DFT results

Compound & Space group & Case & expt. & Functional & Remark & Result \\
\hline
Ga$_{4}$IrRu$_{3}$ & Pmmm & - & - & r2SCAN meta-GGA & - & reflectance (450 nm) 44 %; reflectance (550 nm) 36 %; reflectance (633 nm) 29 %; reflectance (650 nm) 29 % \\
Pt2Si & I4/mmm & at 600 K & - & r2SCAN meta-GGA & - & median speed (heat carriers along the best direction) 1.8 km/s; median lifetime (heat carriers along the best direction) 5.7 ps \\
KHBr$_{2}$ & R$\bar{3}$m & - & - & HSE06+BSE & - & binding energy of the lowest direct exciton 1.262 eV; energy of the lowest bright exciton 4.358 eV; refractive index at 589 nm with excitons 1.795 \\
gallium mononitride & R3m & - & GaN (P63mc): volume 11.52 Å³/atom (diffraction) & r2SCAN meta-GGA & - & volume 11 Å³/atom \\
AgTmPo$_{2}$ & P$\bar{3}$m1 & - & - & r2SCAN+rVV10 & 4f moments left out & net magnetic moment 0.0 μB/atom \\
FeVP$_{2}$O$_{8}$F$_{2}$ & P$\bar{1}$ & - & - & HSE06 hybrid DFT & - & free path beyond which half of the heat is carried at 300 K by the Boltzmann equation in HSE06 11.0 nm; share of the heat-carrying phonons' scattering that is by four-phonon collisions at 300 K by the Boltzmann equation in HSE06 13.0 % \\
CdI$_4$Pb & C2/m & - & - & rVV10 & - & volume 40 Å³/atom \\
CuPdRhTi & Pmmm & - & - & r2SCAN+D3(BJ)-ATM & - & volume 14 Å³/atom \\
Pd$_{2}$V & Immm & -1.6% uniaxial strain along [001] & - & PET-MAD-S 1.6 (machine-learned potential) & - & lowest optical phonon at the zone centre (negative if imaginary) 135.0 cm⁻¹ \\
V2MnNi9 & P4/mmm & - & - & r2SCAN + SOC & - & orbital moments (spins along c, V) -0.003 μB; orbital moments (spins along a, V) 0.000 μB \\
ordered Si$_{1.5}$Ge$_{1.5}$N$_{4}$ & R$\bar{3}$m & on the lattice of Zr3Si3N8 & - & HSE06 hybrid DFT & - & lowest optical phonon at the zone centre (negative if imaginary) 168.2 cm⁻¹ \\
RhMg$_{2}$ (110) & I4/mmm & 8.9 Å film & - & rVV10 & doubtful: it includes the strain energy of another functional's geometry & surface energy 1.4 J/m2 \\
wurtzite-derived Mg$_{2}$PN$_{3}$ & - & 1s core orbital of nitrogen & - & HSE06 hybrid DFT & - & binding energy from the valence band top 394.91 eV \\
AuNi$_{4}$Sc & F$\bar{4}$3m & - & - & r2SCAN meta-GGA & - & plasma frequency 3.20 eV; rms Fermi velocity 2.31 ×10⁵ m/s; resistivity times mean free path 13.9 ×10⁻¹⁶ Ω m²; spin polarisation of current -4 % \\
ordered W$_{0.5}$Mo$_{0.5}$O$_{3}$ & Amm2 & - & - & r2SCAN meta-GGA & - & formation energy -2.2 eV/atom \\
Ni3(PO4)2·8H2O & C2/m & - & - & r2SCAN+U+rVV10 & - & highest phonon frequency 3536 cm-1; highest longitudinal phonon frequency at gamma 3536 cm-1; mean phonon frequency 995 cm-1; Debye temperature of the mean phonon frequency 1910 K; widest phonon gap 1402 cm-1; zero point energy 185.1 meV/atom \\